r2SCAN meta-GGA run on scandium nickel germanide (Sc2NiGe3) (space group Cm) finished: optical reflectivity R at 450 nm = 52 %, optical reflectivity R at 550 nm = 55 %, optical reflectivity R at 633 nm = 54 %, optical reflectivity R at 650 nm = 54 %
r2SCAN meta-GGA run on MnAu (space group P4/mmm) finished: EFG tensor eigenvalue V_zz for Mn = 0.21 ×10²¹ V/m², asymmetry parameter η of the Mn EFG tensor = 0.00, modulus of the manganese nuclear quadrupole coupling e²Qq/h = 1.65 MHz, frequency of the uppermost Mn NQR line = 0.495 MHz
r2SCAN-L run on chrome carbide (Cr3C2) (space group Pnma) finished: volume per atom = 8.7 Å³/atom [expt.: volume = 8.98 Å³/atom (diffraction)]
HSE06 hybrid DFT run on Au1 B1 Ge1 O4 (space group I-4), with the lattice vectors of AgBGeO4 finished: ⟨d_NN⟩ = 1.640 Å, ⟨d⟩ from the Au site to its 4 NNs = 2.356 Å
r2SCAN meta-GGA run on Ti4CuN2 (space group Cmcm) (remark: metallic, and in good metals electrons carry most of the heat) finished: B/G = 1.68, longitudinal acoustic velocity = 8.10 km/s, sound velocity v_T (shear mode) = 4.67 km/s, average sound velocity = 5.19 km/s, T_Debye = 674 K, κ_ph,min = 1.9 W/m·K
r2SCAN meta-GGA run on Sr2Cu4Ga3Sn intermetallic (space group P-4m2) finished: density of states at the Fermi level with spin-orbit coupling = 0.42 per eV per atom
r2SCAN shifted to the HSE06 gap run on Sr2Fe3O3S2 (space group Pbam) finished: index of refraction along a at a wavelength of 589 nm = 2.44, real part of the refractive index for E ∥ b at 589 nm = 2.40, refractive index n in the crystallographic c direction at λ = 589 nm = 2.39
r2SCAN+rVV10 run on Br3 Cl1 Na4 (space group Pm-3m) finished: E above hull = 9 meV atom⁻¹, cohesive energy per atom = 3.16 eV atom⁻¹, crystallographic density D_x = 3.09 g cm⁻³
r2SCAN+rVV10 run on barium calcium sulfide (BaCa2S3) (space group P-3m1) finished: E(VB) − E(VB−1) = 0.03 eV
r2SCAN+rVV10 run on NaCl(110) on a GdTaO4(001) substrate finished: separation work = 0.726 J/m^2, minimum distance across the interface d_min = 2.24 Å, dipole potential step across the interface = -0.839 eV
r2SCAN+rVV10 run on amorphous Si38.2Zr3.3O9.4N49.1 (remark: a learned potential made the glass) finished: dens. = 3.189 g cm⁻³, Young's modulus E = 211.683 GPa, cation coordination number (mean) = 4.148, average bond length = 1.782 Å, formation energy = -1.379 eV atom⁻¹
r2SCAN meta-GGA run on Ti5RuIr4 intermetallic (space group P4/mmm), recoil-free γ-ray resonance absorption by ruthenium-99 finished: Ru Mössbauer shift δ (w.r.t. Ru metal) = -0.04 mm/s, Ru quadrupole coupling constant = -0.23 mm/s, EFG tensor eigenvalue V_zz for Ru = -3.02 ×10²¹ V/m², asymmetry parameter η of the Ru EFG tensor = 0.00
HSE06 hybrid DFT run on C8H16N6S2 (space group C2/c) finished: theoretical band-gap energy = 2.67 eV
r2SCAN meta-GGA run on calcium palladium germanide (Ca2PdGe) (space group Amm2) finished: N(E_F) = 0.57 per eV per atom
r2SCAN meta-GGA run on FeCoIr2 (space group P4/mmm) finished: density of states at the Fermi level with spin-orbit coupling = 0.65 per eV per atom, E_coh (SOC) = 5.56 eV atom⁻¹
r2SCAN meta-GGA run on manganese cobalt arsenide (MnCoAs) (space group Pnma) finished: mean Bader effective charge Q_B of Mn = 0.87 e, mean Bader effective charge Q_B of Co = -0.04 e, mean Bader effective charge Q_B of As = -0.83 e
r2SCAN meta-GGA run on CaCu4Al8 intermetallic (space group I4/mmm), (101) surface plane, outermost layer a half layer of Al, subsurface Al and Cu2Al2 finished: work function φ = 4.28 eV
r2SCAN+rVV10 run on Mn2InTiTe5 (space group Pm) finished: E_form = -0.56 eV atom⁻¹
r2SCAN meta-GGA run on lithium yttrium sulfide (Li2YS3) (space group P-1) finished: E_form = -1.70 eV atom⁻¹
r2SCAN+U run on CaWF5 (space group C2/c) finished: E above hull = 49 meV atom⁻¹, crystallographic density D_x = 4.74 g cm⁻³
r2SCAN meta-GGA run on MnPd5Au6 intermetallic (space group Immm) finished: EFG tensor eigenvalue V_zz for Mn = 1.10 ×10²¹ V/m², asymmetry parameter η of the Mn EFG tensor = 0.44, modulus of the manganese nuclear quadrupole coupling e²Qq/h = 8.76 MHz, frequency of the uppermost Mn NQR line = 2.54 MHz
r2SCAN+rVV10 run on potassium silver selenide (KAgSe2) (space group P2_1/c) finished: magnetic moment per atom = 0.00 μB per atom
rev-vdW-DF2 run on Bi6Se4S2Te3 (space group Cm) finished: theoretical band-gap energy = 0.70 eV
r2SCAN meta-GGA run on copper zinc gallium sulfide (Cu3Zn2Ga3S8) (space group P-4) finished: G = 38 GPa, elastic modulus = 100 GPa
HSE06 hybrid DFT run on chromium rhodium oxide (CrRhO4) (space group I4_1md) finished: magnitude of the largest Cr magnetic moment within atomic spheres = 1.96 μ_B, magnitude of the largest Rh magnetic moment within atomic spheres = 0.49 μ_B, magnitude of the largest O magnetic moment within atomic spheres = 0.19 μ_B
r2SCAN meta-GGA run on magnesium metasilicate (MgSiO3) (space group Pna2_1) finished: electron effective mass m_e* along the a direction = 0.42 m_e, effective electron mass in the b direction = 0.45 m_e, electron effective mass along the c axis = 0.47 m_e
r2SCAN meta-GGA run on Sr2Pt4Sn3Bi (space group P-4m2) finished: modulus of the bismuth nuclear quadrupole coupling e²Qq/h = 344 MHz, frequency of the uppermost Bi NQR line = 57.4 MHz
r2SCAN+rVV10 run on cesium vanadium telluride (Cs4VTe4) (space group P4_2/nmc) finished: E above hull = 11 meV atom⁻¹, cohesive energy per atom = 3.06 eV atom⁻¹, crystallographic density D_x = 4.18 g cm⁻³, formation energy E_f calculated with spin–orbit coupling (SOC) = -1.045 eV atom⁻¹
r2SCAN meta-GGA run on Bi1 Mg14 Si1 (space group P-6m2) finished: CIELAB lightness = 93, color coordinate a* = -1, color parameter b* = 0.00, C*_ab = 1
Boltzmann equation in r2SCAN run on La3Cu3BiSb3 (space group C2) finished: coherence fraction κ_C/(κ_P + κ_C) at 300 K from r2SCAN BTE calculations = 8.49 %, ratio of largest to smallest principal lattice thermal conductivity at 300 K from the phonon Boltzmann equation at the r²SCAN level = 1.07, lattice thermal conductivity along the least conductive direction at 300 K (BTE, r2SCAN) = 2.10 W/m·K, average frequency-normalised phonon linewidth at 300 K (Boltzmann transport, r2SCAN) = 1.08 %, orientation-averaged phonon thermal conductivity at 300 K from r²SCAN Boltzmann transport calculations = 2.18 W/m·K
Stillinger-Weber (force field) run on Cd3 S2 Se2 Zn1 (space group Cm) finished: highest phonon frequency at q = 0 for the cell used in the calculation = 409.1 cm-1, alloy formation enthalpy from the Cm parent compounds Cd2SSe and Zn2SSe = 15.42 meV atom⁻¹
r2SCAN meta-GGA run on Ge5 La8 Se1 (space group I-4) finished: elastic tensor component C11 = 98.2 GPa, elastic tensor component C12 = 34.8 GPa, elastic tensor component C13 = 31.2 GPa, elastic tensor component C33 = 95.1 GPa, elastic tensor component C44 = 23.9 GPa, elastic tensor component C66 = 23.8 GPa